formula & symmetry & functional & volume at 300 K with vibrations by r2SCAN [Å³ per atom] & lab value \\
\hline
TaMoN & P4/nmm & r2SCAN, at 300 K with vibrations & 12.42 & volume 12.34 Å³/atom (diffraction) \\